compound & space group & system & theory & remark & result & experiment \\
\hline
CInTiV & P-6m2 & - & r²SCAN & - & V NQCC (absolute value) 1.51 MHz; maximum vanadium nuclear quadrupole resonance (NQR) frequency 0.323 MHz; electric field gradient V$_{zz}$ at C 0.02 ×10²¹ V/m² & - \\
matlockite-type barium hydride chloride & - & - & HSE & - & calculated minimum vertical gap between the valence and conduction bands 4.44 eV; calculated band gap in the presence of spin-orbit coupling 4.43 eV & - \\
AlO$_{6}$Ru$_{2}$ & P321 & - & r²SCAN & - & volume 9.8 Å³/atom & - \\
MgNiO2 & I41/amd & at 600 K & r2SCAN+U & - & wavenumber below which vibrational modes carry 50% of the heat current 79 cm⁻¹; wavenumber below which vibrational modes carry 90% of the heat current 261 cm⁻¹ & - \\
InN & F-43m & Ru substituting for In, 1 in 16 & r2SCAN+rVV10 & doubtful & substitutional energy 2.63 eV & - \\
BDyNi$_{4}$ & P6/mmm & - & r²SCAN & - & width of the hyperbolic region 0.00 eV; interband ε$_{2}$ averaged over 800–2500 nm 46 & - \\
BaAu6Ge4 & P1 & - & r²SCAN & - & ω$_{p}$ 3.37 eV; v$_{F}$,rms 5.70 ×10⁵ m/s; ρ·λ 25.9 ×10⁻¹⁶ Ω m²; ω$_{p}$,min 3.06 eV; highest plasma frequency ω$_{p}$ in any direction 3.72 eV; resistivity–mean free path product along the best axis 21.3 ×10⁻¹⁶ Ω m² & - \\
In$_{0.1875}$Al$_{0.1875}$Ga$_{0.625}$Sb/AlSb heterojunction, (001) orientation, at the in-plane lattice constant of InAs & - & - & HSE06 + spin-orbit coupling & - & E$_{c}$(second layer) - E$_{c}$(first layer) 0.274 eV; E$_{v}$(first layer) - E$_{v}$(second layer) 0.425 eV; calculated bandgap of the first layer 0.720 eV; calculated bandgap of the second layer 1.419 eV & - \\
film of NbSe$_{2}$(0001) on CaF$_{2}$(111) & - & - & r2SCAN+rVV10 & this method failed a lab check: work of separation & separation work 0.26 J/m2 & - \\
EuIn2Ga8HfF36 & C2 & - & r²SCAN & - & formation enthalpy -3.05 eV/atom & - \\
Fe6IrSi & P4/mmm & - & r²SCAN & - & electric field gradient V$_{zz}$ at Si 0.27 ×10²¹ V/m²; asymmetry parameter of the electric field gradient at Si 0.00 & - \\
BaPtSb$_{2}$ & P2/m & - & r2SCAN+rVV10 & - & formation enthalpy -0.90 eV/atom & - \\
Al$_{2}$BNP$_{2}$ & Cm & - & r²SCAN & - & softest optical mode frequency at q = 0 (negative if unstable) 190.7 cm⁻¹ & - \\
Ca3Au2Zn3 & Cmcm & - & r²SCAN & - & color coordinate L* 84; a* coordinate in CIELAB color space -2; b* 5; chroma (C*$_{ab}$) 5 & - \\
CeNi & Cmcm & - & r²SCAN & - & R at λ = 450 nm 55 %; R at λ = 550 nm 54 %; R at λ = 633 nm 57 %; R at λ = 650 nm 57 % & - \\
Co$_{2}$Hf$_{3}$Zr$_{4}$ & C2/m & - & r²SCAN & - & per-atom electron population of the occupied Hf(5d) states 3.1; centroid of the occupied Hf 5d PDOS (E$_{F}$ = 0) -1.90 eV; per-atom electron population of the occupied Zr(4d) states 3.1; centroid of the occupied Zr 4d PDOS (E$_{F}$ = 0) -1.49 eV; per-atom electron population of the occupied Co(3d) states 7.9; centroid of the occupied Co 3d PDOS (E$_{F}$ = 0) -2.15 eV & - \\
Bi$_{3}$O$_{2}$S$_{3}$ & I4/mmm & at 2 gigapascals & vdW-DF-C09 & - & calculated bandgap energy 0.25 eV & - \\
ZrS2 & P63mc & +2% uniaxial strain along [11-20] & HSE06+D3 & - & softest optical mode frequency at q = 0 (negative if unstable) 16.46 cm⁻¹ & - \\
nickel orthosilicate spinel & - & - & optB88-vdW & - & aggregate shear modulus 90.7 GPa; effective isotropic Young modulus Y 238 GPa; ν (polycrystalline) 0.309; elastic stiffness coefficient c$_{11}$ 337 GPa; elastic stiffness coefficient c$_{12}$ 142 GPa; elastic stiffness coefficient c$_{13}$ 142 GPa & shear modulus 106 GPa (spinel, single crystal, 298 K), C11 366 GPa (spinel, single crystal, 298 K), C12 155 GPa (single crystal, 293 K, Brillouin spectroscopy); Ni2SiO4 (olivine, Pnma): Poisson's ratio 0.29 (single crystal, 298 K, Hill average of single-crystal constants, Brillouin scattering) \\
Bi$_{2}$Hf$_{3}$Ni$_{4}$Sb$_{2}$ & I-42m & - & r²SCAN & - & average on-site harmonic force constant for hafnium 190 N/m; average on-site harmonic force constant for nickel 147 N/m; average on-site harmonic force constant for bismuth 159 N/m; average on-site harmonic force constant for antimony 176 N/m & - \\
C14H12O8S4 & P-1 & - & r2SCAN+rVV10 & - & calculated minimum vertical gap between the valence and conduction bands 0.91 eV & - \\
SnSb2O6 & P-31m & - & r²SCAN & - & hole effective mass in the ab plane 0.76 m₀; m$_{h}$* (∥ c) 0.50 m₀ & - \\
Co$_{2}$HfNiO$_{6}$ & R3 & biaxial ε$_{∥}$ = +2.4%, (0001) plane & HISS & - & magnetization M 0.20 μ_B/atom & - \\
AgCuGa$_{2}$Se$_{2}$Te$_{2}$ & C2 & vanadium substituting for Cu, at the chemical potential limit most favorable to the defect & r2SCAN+rVV10 with HSE06 band edges & further charges may be stable & ΔE$_{f}$(q = +2) with the Fermi energy at the VBM 0.58 eV; ΔE$_{f}$(q = +1) with the Fermi energy at the VBM 0.62 eV & - \\
4H-silicon carbide & P6$_{3}$mc & pair made of Cl substituting for C and B substituting for Si & HSE & - & binding energy E$_{b}$ (B$_{\mathrm{Si}}^{-}$ + Cl$_{\mathrm{C}}^{3+}$ ⇌ (B$_{\mathrm{Si}}$–Cl$_{\mathrm{C}}$)$^{2+}$, positive = bound) 2.99 eV; binding energy E$_{b}$ (B$_{\mathrm{Si}}^{-}$ + Cl$_{\mathrm{C}}^{2+}$ ⇌ (B$_{\mathrm{Si}}$–Cl$_{\mathrm{C}}$)$^{+}$, positive = bound) 2.56 eV; binding energy E$_{b}$ (B$_{\mathrm{Si}}^{-}$ + Cl$_{\mathrm{C}}^{+}$ ⇌ (B$_{\mathrm{Si}}$–Cl$_{\mathrm{C}}$)$^{0}$, positive = bound) 2.18 eV; binding energy E$_{b}$ (B$_{\mathrm{Si}}^{-}$ + Cl$_{\mathrm{C}}^{0}$ ⇌ (B$_{\mathrm{Si}}$–Cl$_{\mathrm{C}}$)$^{-}$, positive = bound) 1.64 eV & - \\
MoFe2Ni9 & P4/mmm & - & r²SCAN & - & R at λ = 450 nm 65 %; R at λ = 550 nm 67 %; R at λ = 633 nm 69 %; R at λ = 650 nm 69 % & - \\
Co$_{2}$GaLi$_{3}$O$_{6}$ & P-3m1 & - & r2SCAN+U & - & Bader partial charge averaged over Li sites 0.90 e; Bader partial charge averaged over Co sites 1.47 e; Bader partial charge averaged over Ga sites 1.97 e; Bader partial charge averaged over O sites -1.27 e & - \\
AgGe2AsSe6 & C2/c & - & r2SCAN+rVV10 & - & VB1–VB2 splitting 0.25 eV & - \\
zircon-type holmium orthovanadate & - & calculated at 600 K & r²SCAN & - & κ$_{ph}$ ∥ a 3.8 W/mK; phonon thermal conductivity along b 3.8 W/mK; c-axis lattice thermal conductivity 4.8 W/mK & - \\
C4H5NO4S & P-1 & - & HSE06+D3(BJ) & - & calculated bandgap energy 4.99 eV & - \\
AlGaPoS$_{4}$ & I-4 & - & PET-MAD-S 1.6 (machine-learned potential) & - & shear modulus (VRH average) 21.11 GPa; aggregate Young's modulus Y (VRH) 48.57 GPa; Γ-point frequency of the computational cell's topmost phonon branch 473.6 cm⁻¹; VRH Poisson's ratio 0.150; aggregate compressional wave velocity V$_{P}$ 3.494 km s⁻¹; aggregate shear-wave velocity V$_{S}$ 2.241 km s⁻¹ & - \\
AuScZnZr & Pmm2 & - & r²SCAN & - & crystallographic density D$_{x}$ 8.71 g cm⁻³ & - \\